First-principles data

compound; space group; method; remark; B/G; longitudinal acoustic velocity [km s⁻¹]; transverse elastic wave velocity v_t [km s⁻¹]; mean sound velocity v_m [km s⁻¹]; Debye temperature (Θ_D) [K]; minimum lattice thermal conductivity κ_min [W/(m K)]; experiment
orthorhombic La₂CoRu₂; Immm; r2SCAN; metallic, and in good metals electrons carry most of the heat; 8.75; 3.60; 1.13; 1.29; 139; 0.43; -
tetragonal BaMgCoGa₂; P4/mmm; r2SCAN; metallic, and in good metals electrons carry most of the heat; 1.41; 4.57; 2.76; 3.05; 326; 0.72; -
hexagonal Pr(OH)₃ (praseodymium(III) hydroxide); P6₃/m; r2SCAN; -; 2.79; 4.70; 2.31; 2.60; 361; 1.1; -
orthorhombic Y₃Pd₄P₄; Immm; r2SCAN; metallic, and in good metals electrons carry most of the heat; 3.12; 4.55; 2.16; 2.43; 279; 0.74; -
orthorhombic DyMoB₄; Pbam; r2SCAN; -; 1.11; 7.89; 5.05; 5.55; 753; 2.1; -
tetragonal InSbO₄ (indium antimonate); I4₁md; r2SCAN; -; 2.50; 6.50; 3.32; 3.72; 480; 1.4; -
orthorhombic CuAlHfS₄; Imma; r2SCAN; -; 2.17; 5.45; 2.91; 3.25; 364; 0.89; -
VIr3Ga2; P4/mmm; r2SCAN; metallic, and in good metals electrons carry most of the heat; 2.45; 5.06; 2.60; 2.91; 361; 0.99; -
tetragonal Y₅As₄S; I4/m; r2SCAN; metallic, and in good metals electrons carry most of the heat; 1.43; 5.52; 3.32; 3.67; 379; 0.81; -
orthorhombic Ca₅ScIn₆; Immm; r2SCAN; metallic, and in good metals electrons carry most of the heat; 1.78; 3.93; 2.23; 2.48; 246; 0.52; -
orthorhombic SrMn₂S₄; Fdd2; r2SCAN; -; 2.41; 4.70; 2.43; 2.72; 289; 0.68; -
AsF5; P63/mmc; r2SCAN+rVV10; -; 2.70; 2.64; 1.31; 1.47; 183; 0.51; -
Al2O3; P21/m; r2SCAN; -; 1.96; 7.93; 4.37; 4.87; 668; 2.0; "Al2O3 (R-3c): transverse speed of sound = 6.373 km/s (polycrystal, 298 K, ultrasonic interferometry); Al2O3 (corundum, R-3c): longitudinal speed of sound = 11.15 km/s, Debye temperature = 1033 K (298 K, from elastic constants)"
tetragonal Zr₃VPd₁₂; P4/mmm; r2SCAN; metallic, and in good metals electrons carry most of the heat; 2.09; 5.32; 2.88; 3.21; 382; 0.98; -
triclinic BaAgW₂O₈; P1̄; r2SCAN; -; 2.13; 3.95; 2.12; 2.37; 284; 0.74; -
monoclinic Na₄CoO₃; Cc; r2SCAN+U; -; 2.34; 5.33; 2.78; 3.11; 380; 1.0; -
In3O2F5; Pnma; r2SCAN; -; 2.29; 5.40; 2.84; 3.17; 416; 1.2; -
tetragonal Sc₂ZrInB; P4/mmm; r2SCAN; metallic, and in good metals electrons carry most of the heat; 1.22; 6.27; 3.92; 4.32; 472; 1.1; -
NbPt5; Cmmm; r2SCAN; metallic, and in good metals electrons carry most of the heat; 2.97; 4.47; 2.16; 2.43; 289; 0.78; -
tetragonal Zn₄BeS₅; I4̄m2; r2SCAN; -; 2.05; 5.91; 3.22; 3.59; 404; 0.98; -
V5Fe6Ni; Immm; r2SCAN; metallic, and in good metals electrons carry most of the heat; 1.59; 5.89; 3.44; 3.82; 491; 1.3; -
tetragonal CsAuBr₃ perovskite; -; r2SCAN+rVV10; -; 2.21; 2.34; 1.24; 1.39; 129; 0.26; -
cubic Co₄AuSe₈; F4̄3m; r2SCAN; metallic, and in good metals electrons carry most of the heat; 4.15; 3.73; 1.59; 1.80; 199; 0.53; -
orthorhombic Cu₂IrO₆; Pnnm; r2SCAN; metallic, and in good metals electrons carry most of the heat; 1.94; 5.17; 2.86; 3.18; 434; 1.3; -
cubic Y₄Bi₃; I4̄3d; r2SCAN+rVV10; metallic, and in good metals electrons carry most of the heat; 2.06; 3.64; 1.98; 2.20; 213; 0.44; -
tetragonal La₄Ag₃; I4/mmm; r2SCAN; metallic, and in good metals electrons carry most of the heat; 2.11; 2.93; 1.58; 1.76; 170; 0.35; -
hexagonal Li₂B₁₀H₁₀ (lithium decahydro-closo-decaborate); P6₄22; r2SCAN; -; 2.12; 5.32; 2.87; 3.20; 449; 1.4; -
monoclinic Ba₃Zn₄Ge₂; C2/m; r2SCAN; metallic, and in good metals electrons carry most of the heat; 1.68; 3.64; 2.10; 2.33; 229; 0.47; -
tetragonal TaPd₉Ga₂; P4/mmm; r2SCAN; metallic, and in good metals electrons carry most of the heat; 2.73; 4.81; 2.39; 2.68; 325; 0.88; -
tetragonal UCo₂Ge₂; I4/mmm; r2SCAN; metallic, and in good metals electrons carry most of the heat; 1.90; 4.68; 2.60; 2.90; 342; 0.87; -
tetragonal MnFe₂AuN; P4/mmm; r2SCAN; metallic, and in good metals electrons carry most of the heat; 3.25; 5.02; 2.34; 2.64; 342; 1.0; -
PdPt3In2Te6; P-3m1; r2SCAN+rVV10; metallic, and in good metals electrons carry most of the heat; 2.16; 3.21; 1.72; 1.92; 196; 0.44; -